Simulation summary

According to r2SCAN, wurtsalt ZnZrN2 [P3m1] (temperature: 300, carriers: holes, doping: 19) has a deformation potential E_def of the valence band of 1.1 eV, an AMSET input high-frequency relative permittivity of 7.9, a static dielectric constant εs (AMSET input) of 36.6, a polar phonon effective energy ħω_eff of 75 meV and a longitudinal modulus used as AMSET input of 311 GPa.
According to PBE, OsGe2 [Fm-3m] has a magnetization M of 0.00 μB/atom.
Experiment gives unstrained Ru2Si3 (orthorhombic, Pbcn) a hole mass of 7.5 m_e (Hall mobility and Seebeck). According to PBEsol, Ru2Si3 [Pbcn] ([001], [100] shear strain component = +5.4%) has a mh* (harmonic average over directions) of 0.280 m0, a strain energy of 13.09 meV per atom and a shear stress τ of 5.631 GPa.
At the PBEsol level, tetragonal NaNbO3 [P4/mbm] (-1% biaxial strain in the (100) plane) shows a strain energy of 2.975 meV per atom and a mean in-plane normal stress in the tension-positive convention of -3.795 GPa.
Measurements on SnBaO3 (Pm-3m) at ambient pressure find a volume of 13.87 Å³/atom (diffraction). At the r²SCAN+D3(BJ) level, cubic SnBaO3 (at 10 GPa) shows a V/N of 13.3 A^3/atom.
In experiments on FeB (Pnma), the volume is 8.23 Å³/atom (300 K, diffraction). According to r2SCAN, beta-FeB has a V/N of 8.2 A^3/atom.
According to PBE, a (001)-oriented surface of Ru4LaCsGe4 [P4/mmm] has a γ_surf of 0.25 J/m².
According to r²SCAN+rVV10, Pb3ZnO4 [P4mm] (uniaxially strained by +1% along [100], zero transverse strain) has a mh* (harmonic average over directions) of 1.741 m0, a strain energy of 0.534 meV per atom and a uniaxial stress (tension positive) of 1.051 GPa.